formula	conventional cell volume (lab-measured) [Å³]
CuCr2Te4 (spinel, Fd-3m, Z = 8, normal spinel)	1350
Lu(Fe2Ge)2 (P42/mnm, 14 atoms per cell, polycrystal, 60 K, neutron powder diffraction)	200.3
Cs3YP2O8 (P21, 56 atoms per cell, 296 K, diffraction)	1063
KCoB4O6F3 (P21/c, Z = 4, 100 K, diffraction)	602.3
RbClO4 (F-43m, Z = 4, diffraction)	447.7
YbFe4P12 (filled skutterudite, Im-3, 34 atoms per cell, X-ray diffraction)	472.2
Li4Be3P3ClO12 (P-43n, Z = 2, 298 K, diffraction)	517.2
PuZn2 (MgCu2 type, Fd-3m, 24 atoms per cell)	467.3
MgH8C3N2O6 (P212121, 80 atoms per cell, 200 K, diffraction)	804.3
Sc3CrO6 (R-3, hexagonal axes, Z = 6)	688.5
TbNiSn (Pnma, Z = 4, single crystal, single-crystal XRD)	244.3
B (P42/nnm, 48 atoms per cell, 297 K, diffraction)	389.9